Calculations on body-centered cubic Mo (-3% uniaxial deformation along [001]) with HSE12s yield a density of states within about 0.2 eV of the Fermi energy of 0.456 states/eV per atom and an average Fermi velocity of 9.608 10⁵ m/s.

With DFT-r2SCAN, we obtain for MnMo$_{2}$Ti$_{3}$ (#166) (same cell size and shape as Ta$_{2}$Ti$_{3}$Mn) a density of states within about 0.2 eV of the Fermi energy of 0.960 states/eV per atom.

Calculations on BFe (#63) (+6.75% shear deformation between [100] and [001]) with rVV10+SOC yield a density of states within about 0.2 eV of the Fermi energy of 0.747 states/eV per atom, a maximum local spin moment of 1.493 Bohr magnetons and a maximum on-site orbital magnetic moment (absolute value) of 0.026 Bohr magnetons. Experiment gives unstrained BFe (Pnma) an ordered moment of 1.1 μB (for Fe, 4 K, magnetisation).

Calculations on Ag$_{2}$Ca (#74) (-2% biaxial strain parallel to (001)) with DFT-PBEsol (remark: doubtful: the k-mesh, or the interpolation on it, may be too coarse) yield a density of states within about 0.2 eV of the Fermi energy of 0.360 states/eV per atom.

Calculations on CuLaRhY (#216) with OFR2 yield a density of states within about 0.2 eV of the Fermi energy of 0.662 states/eV per atom and an average Fermi velocity of 5.307 10⁵ m/s.

With OFR2, we obtain for Bi$_{2}$SbY$_{3}$ (#164) a density of states within about 0.2 eV of the Fermi energy of 0.132 states/eV per atom.

Calculations on CuInMg (#107) with DFT-PBEsol yield a density of states within about 0.2 eV of the Fermi energy of 0.270 states/eV per atom, a direction-averaged Drude plasma frequency of 7.340 eV, an intraband plasma energy for polarisation parallel to the basal plane of 8.552 eV, an intraband plasma frequency ω$_{p}$ (E ∥ c) of 3.918 eV, a product of resistivity and electron mean free path, averaged over directions of 11.58 10⁻¹⁶ Ω m² and a basal-plane ρλ of 8.749 10⁻¹⁶ Ω m².

With DFT-r2SCAN, we obtain for Ga$_{3}$LaRu$_{2}$ (#191) (remark: doubtful: the average over energy may be far from the value at the Fermi level itself, and can even change the other way) a density of states within about 0.2 eV of the Fermi energy of 0.800 states/eV per atom.

Calculations on As$_{2}$Cu$_{6}$La (#123) with WC yield a density of states within about 0.2 eV of the Fermi energy of 0.373 states/eV per atom.

Calculations on CuHf$_{2}$Ni (#38) with DFT-HSE06 yield a density of states within about 0.2 eV of the Fermi energy of 0.655 states/eV per atom and an average Fermi velocity of 2.807 10⁵ m/s.

Calculations on BiCu$_{3}$O$_{6}$ (#65) with BEEF-vdW yield a density of states within about 0.2 eV of the Fermi energy of 1.007 states/eV per atom.

Calculations on ClN$_{2}$Sr$_{2}$ (#15) with vdW-DF3-opt2 yield a density of states within about 0.2 eV of the Fermi energy of 0.446 states/eV per atom.

Calculations on CdCoOS (#129) with v2-sregTM yield a density of states within about 0.2 eV of the Fermi energy of 0.241 states/eV per atom, a spin polarisation near the Fermi level of 30.65 % and a maximum local spin moment of 0.690 Bohr magnetons.

With DFT-r2SCAN, we obtain for Ga3AsSb2 (P3m1) a density of states within about 0.2 eV of the Fermi energy of 0.021 states/eV per atom.

Calculations on Ba$_{2}$CoF$_{6}$ (#139) with TASK yield a density of states within about 0.2 eV of the Fermi energy of 0.503 states/eV per atom, a spin polarisation near the Fermi level of -100 % and a maximum local spin moment of 2.767 Bohr magnetons.

With DFT-r2SCAN, we obtain for RhTi$_{2}$ (#139) (-1.5% uniaxial deformation along [001]) a density of states within about 0.2 eV of the Fermi energy of 0.435 states/eV per atom, an average Fermi velocity of 4.309 10⁵ m/s, an elastic strain energy of 1.898 meV atom⁻¹ and a stress along the uniaxial loading direction (positive for tension) of -2.802 GPa.